{"compound": "Fm-3m Rh(111) on P63/mmc InSe(0001)", "method": "r²SCAN+rVV10", "minimum distance across the interface d_min [Å]": 2.42, "potential step due to the interface dipole [eV]": 0.58}
{"compound": "monoclinic MnSiS₄", "space_group": "C2/m", "method": "r²SCAN+rVV10", "single-crystal elastic constant C46 [GPa]": -27.2}
{"compound": "orthorhombic Au₂InSn", "space_group": "Pmmn", "system": "started as P21/m", "method": "DFT (PBEsol)", "formation energy [eV per atom]": -0.2}
{"compound": "monoclinic Cu₅Ga₂S₇", "space_group": "C2", "method": "DFT (r2SCAN)", "formation energy [eV per atom]": -0.5}
{"compound": "YbNi4Cd", "space_group": "F-43m", "system": "-2% biaxial strain in the (111) plane", "method": "DFT (r2SCAN)", "lowest zone-centre optic mode frequency (negative when imaginary) [1/cm]": 126.4}
{"compound": "tetragonal Tl₄SnS₃", "space_group": "P4/ncc", "method": "r²SCAN+rVV10", "energy above the convex hull [meV atom⁻¹]": 28, "cohesive energy per atom [eV per atom]": 3.18, "D_calc [g/cm3]": 7.89, "SOC-corrected formation energy [eV per atom]": -0.358, "measured": "density 7.85 g/cm³ (directly measured density)"}
{"compound": "monoclinic Cu₂CoSiO₅", "space_group": "C2/m", "method": "r²SCAN+U", "root-mean-square displacement of Cu along one axis at 298 K [Å]": 0.087, "root-mean-square displacement of Co along one axis at 298 K [Å]": 0.087, "root-mean-square displacement of Si along one axis at 298 K [Å]": 0.070, "root-mean-square displacement of O along one axis at 298 K [Å]": 0.085}
{"compound": "orthorhombic V₆Cr₅Co", "space_group": "Immm", "method": "r²SCAN + spin-orbit coupling", "Co orbital moment for magnetization along the b axis [μ_B]": 0.046, "m_orb(Co) for M ∥ c [μ_B]": 0.048}
{"compound": "Ruddlesden-Popper K₃Zn₂F₇", "method": "DFT (r2SCAN)", "single-crystal elastic constant C11 [GPa]": 113, "single-crystal elastic constant C12 [GPa]": 36.7, "single-crystal elastic constant C13 [GPa]": 40.3, "single-crystal elastic constant C33 [GPa]": 107, "single-crystal elastic constant C44 [GPa]": 21.7, "single-crystal elastic constant C66 [GPa]": 29.9}
{"compound": "P6₃/mmc WS₂(0001)/F-43m SiC(111)B heterointerface", "method": "r²SCAN+rVV10 with HSE06 band edges", "valence band discontinuity ΔE_v (positive if higher in the film) [eV]": 0.162, "conduction band discontinuity ΔE_c (positive if higher in the film) [eV]": -0.558}
{"compound": "LiNb3O8", "space_group": "Cmcm", "method": "DFT (r2SCAN)", "calculated E_g^dir [eV]": 3.19, "measured": "LiNb3O8 (P21/c): band gap 3.89 eV (powder, optical absorption edge)"}
{"compound": "a-ZrSiN (atomic ratio Zr:Si:N = 51:29:20)", "method": "DFT (r2SCAN)", "remark": "a learned potential made the glass; not converged", "thermopower S at T = 300 K [uV/K]": -3.2}